{"formula": "Y3Rh2Sn4", "sg": "C2/m", "xc": "DFT-r2SCAN", "Y 4d orbital occupancy per atom": 2.1, "mean energy of the filled yttrium 4d states measured from the Fermi level [eV]": -2.23, "Rh 4d orbital occupancy per atom": 8.4, "mean energy of the filled rhodium 4d states measured from the Fermi level [eV]": -2.51, "Sn 5s orbital occupancy per atom": 1.3, "mean energy of the filled tin 5s states measured from the Fermi level [eV]": -7.82}
{"formula": "SrPtIn", "sg": "Pnma", "xc": "DFT-r2SCAN", "F_vib including zero-point energy at 50 K [meV per atom]": 17, "F_vib including zero-point energy at 100 K [meV per atom]": 10, "F_vib including zero-point energy at 200 K [meV per atom]": -20, "F_vib including zero-point energy at 298 K [meV per atom]": -61, "F_vib including zero-point energy at 600 K [meV per atom]": -232, "F_vib including zero-point energy at 1000 K [meV per atom]": -520}
{"formula": "Na6NpO6", "sg": "R-3", "xc": "DFT-r2SCAN", "energy offset ΔE to the next same-spin valence band [eV]": 0.90, "energy distance to the opposite-spin VBM [eV]": 0.80}
{"formula": "Hg4Te3Se", "sg": "Pmn21", "case": "n-type carriers", "xc": "r²SCAN+SOC", "remark": "The undoped crystal's own electrons and holes change the coefficient by 10 μV/K or more up to 10¹⁸ per cm³ at 300 K, up to 10¹⁹ at 600 K and up to 10¹⁹ at 900 K, and the second set's often at heavier doping and lower temperature too. Those values hang on the gap, and on giving electrons and holes the same relaxation time. r2SCAN usually makes a gap too narrow. HSE06 gives these bands no gap", "S at carrier concentration 1e+18 cm⁻³ and T = 900 K [uV/K]": -68, "S at carrier concentration 1e+19 cm⁻³ and T = 900 K [uV/K]": -85, "S at carrier concentration 1e+20 cm⁻³ and T = 900 K [uV/K]": -69}
{"formula": "BaSrAuAs", "sg": "F-43m", "xc": "r²SCAN and r²SCAN+rVV10", "static dielectric constant κ": 30.8}
{"formula": "Ca2Br3Cl", "sg": "C2/m", "xc": "r²SCAN+rVV10", "E above hull [meV per atom]": 10, "crystal binding energy relative to isolated atoms [eV atom⁻¹]": 4.11, "mass density [g/cm3]": 3.18}
{"formula": "RbH3P2O6", "sg": "P-1", "xc": "DFT-r2SCAN", "gravimetric heat capacity at constant volume (298 K) [J g⁻¹ K⁻¹]": 0.666}
{"formula": "CuPt-type InGaP2", "case": "bands: hse06, direction: fastest, kelvin: 600, field: 100, length: 50", "xc": "ensemble Monte Carlo (on r²SCAN's valleys corrected by HSE06)", "600 K electron v_avg from x = 0 to 50 nm under an applied field of 100 kV/cm [10⁷ cm/s]": 2.93, "electron mobility parallel to the electric field at 600 K (Monte Carlo) [cm²/Vs]": 1100}
{"formula": "C12H16Cl4N2O6Pt", "sg": "P-1", "case": "P = 4 GPa", "xc": "HSE06+D3(BJ)", "calculated band-gap energy [eV]": 2.68}
{"formula": "CuMnTe2", "sg": "P-4m2", "xc": "DFT-HSE06", "calculated band gap in one spin channel [eV]": 2.66}
{"formula": "V2Cu3Ni3", "sg": "Pmmm", "case": "+3.6% strain applied along the [010] axis", "xc": "DFT-r2SCAN", "magnetic moment [μ_B/atom]": 0.63}
{"formula": "K5Li2NdF10", "sg": "Pnma", "xc": "DFT-r2SCAN", "remark": "4f levels left out", "E above hull [meV per atom]": 0.0, "mass density [g/cm3]": 3.31, "measured": "density = 3.26 g/cm³ (orthorhombic, from lattice constants)"}
{"formula": "lakargiite (calcium zirconium oxide)", "case": "-1.6% strain applied along the [010] axis", "xc": "rigid-ion Morse (force field)", "V/N [A^3/atom]": 12.8, "measured": "unstrained CaZrO3 (Pnma): volume = 12.87 Å³/atom (diffraction)"}
{"formula": "ScBiSb2Se2Te4", "sg": "Pm", "xc": "mTASK", "reciprocal of the direction-averaged inverse hole effective mass [m_0]": 0.285}
{"formula": "CaPt3P", "sg": "P4/nmm", "xc": "DFT-r2SCAN", "small-sphere absorption in water over the 400–700 nm range [μm²/μm³]": 15, "small-sphere absorption in water over the 700–1350 nm range [μm²/μm³]": 4.4}
{"formula": "yttrium orthoniobate (YNbO4)", "sg": "Cmcm", "xc": "DFT-r2SCAN", "static dielectric constant κ": 10.1}